## β-TaNO, +1.6% biaxial strain in the (010) plane
r²SCAN results
remark: without LO-TO splitting
highest optical phonon frequency at Γ: 837 cm^-1
observed: unstrained TaNO (P21/c): highest zone-centre phonon = 835 cm⁻¹ (powder, Raman at ambient conditions)

## NaLi2H3I2ClBr3 in P1
r²SCAN results
E_f: -1.01 eV per atom

## AuCs2 in I4/mmm, #139
r2SCAN, from the optical spectrum results
free-carrier plasma frequency ω_p: 2.14 eV

## Hg2Co3O8 in P-1
r2SCAN+U shifted to the HSE06 gap results
n(589 nm) at 18° from c: 3.26
principal refractive index at 589 nm (33° from a): 3.66
refractive index at 589 nm for light polarized at 46° to b: 4.05

## Be2TlNaF6 in C2/c, #15
r²SCAN results
CBM effective mass: 0.82 m₀

## RhBa6P in R-3, #148
r²SCAN results
number of electrons in occupied 5p states per Ba atom: 6.0
mean energy of the filled barium 5p states measured from the Fermi level: -14.33 eV
number of electrons in occupied 4d states per Rh atom: 9.1
mean energy of the filled rhodium 4d states measured from the Fermi level: -1.71 eV
number of electrons in occupied 3p states per P atom: 5.0
mean energy of the filled phosphorus 3p states measured from the Fermi level: -1.95 eV

## Ni4La2Ge3P in P4mm, #99
r²SCAN results
theoretical band gap E_g: 0.00 eV

## InGeTe in R-3m, #166
r2SCAN+rVV10 results
remark: doubtful: it includes the strain energy of another functional's geometry
E_f: -0.25 eV per atom

## Ni8Si in I4/mmm
r²SCAN results
ρ × λ (worst axis): 7.86 ×10⁻¹⁶ Ω m²
spin polarization of the current: 38 %

## AgPd5Sb in P4/mmm, #123
r²SCAN results
incompressibility: 146 GPa

## CuGd2O4(111) surface in Cmce, #64, outermost layer 2 O, subsurface 2 Gd, from the bulk band edges
r²SCAN results
surface EA: 4.43 eV

## Pd3TiLa2As4 in P-4m2, #115
r²SCAN results
mean atomic volume: 20.1 Å³ per atom

## PaPu2O8 in P1
r²SCAN results
net spin moment with SOC: 4.76 μB per formula unit

## Ga2AuMg8 in Immm, #71
r²SCAN results
density of states at the Fermi level: 0.29 per eV per atom

## CoLiSe2 in P-3m1, #164
r²SCAN results
E_f: -0.73 eV per atom

## beta-MoMgO4 in C2/m, #12, point defect Nb_Mo, site 4i at 0.27 0 0.91
HSE results
(0/-) acceptor level above the valence band: 1.47 eV
(0/-) acceptor level below the conduction band: 3.72 eV